Computed values

| Compound | Symmetry | Case | experiment | Functional | Remark | Result |
|---|---|---|---|---|---|---|
| SiSe2 | I-42d | +3.6% biaxial strain in the (001) plane | unstrained SiSe2 (Ibam): volume = 28.25 Å³/atom (diffraction) | r2SCAN | - | mean atomic volume 27.3 Å^3/atom |
| MgIrSb | F-43m | - | - | PET-OMat-S (machine-learned potential) | - | softest optical mode frequency at q = 0 (negative if unstable) 152.3 cm⁻¹ |
| orthorhombic indium orthovanadate | - | - | - | TASK | - | calculated bandgap energy 4.04 eV |
| a-Al$_{0.8}$Hf$_{0.2}$O$_{1.6}$/GaN interface | - | - | - | r2SCAN with hybrid band edges | a learned potential made the glass; this method failed a lab check: barrier for electrons | barrier height for electrons going from the semiconductor to the insulator 2.429 eV |
| Sr3TaP3O | Pnma | - | - | r2SCAN+rVV10 | - | energy above the hull (EAH) 0.0 meV atom⁻¹; atomisation energy per atom 5.18 eV per atom; ρ 4.40 g/cc; spin-orbit-corrected formation energy per atom -1.718 eV per atom |
| Sc10As3Se3 | P-62m | - | - | r2SCAN | - | Sc 3d contribution to N(E$_F$) in states per eV per Sc atom 0.65; As 4s contribution to N(E$_F$) in states per eV per As atom 0.003; As 4p contribution to N(E$_F$) in states per eV per As atom 0.055; Se 4p contribution to N(E$_F$) in states per eV per Se atom 0.050 |
| Pd3Au2Al2 | C2/m | - | - | r2SCAN | - | elastic constant C$_{46}$ -5.2 GPa |
| Na$_2$LiFeH$_6$ | P-3m1, #164 | - | - | MACE-MPA-0 (machine-learned potential) | - | K$_0$ 29 GPa |
| Cu$_2$HgSiS$_4$ (010) (Pmn2$_1$) on top of As$_2$Te$_3$ (001) (C2/m) | - | - | - | r2SCAN+rVV10 with HSE06 band edges | - | barrier height for holes going from the film to the substrate -0.92 eV; barrier height for electrons going from the substrate to the film 0.05 eV |
| Sr$_2$Cu$_2$TeO$_6$Br$_2$ | P2$_1$/c, #14 | at a temperature of 300 K | - | r2SCAN | - | lattice thermal conductivity κ$_L$ 1.4 W m⁻¹ K⁻¹; isotopically pure lattice thermal conductivity 1.4 W m⁻¹ K⁻¹; κ$_{ph}$ with boundary scattering for 100 nm grains 1.1 W m⁻¹ K⁻¹; thermal diffusivity α (lattice only) 0.70 mm²/s; isochoric heat capacity Cv 1.92 MJ/(m³ K); heat-capacity-weighted anharmonic linewidth (% of frequency) 3.1 |
| SrGaAlSe4 | P4/nbm | (101) surface, 7.2 Å film | - | HSE06 | - | surface ionization potential (IP) 6.29 eV |
| Ag$_2$MgO$_4$ | I4$_1$/a, #88 | - | - | HSE06 | - | calculated bandgap energy 2.37 eV |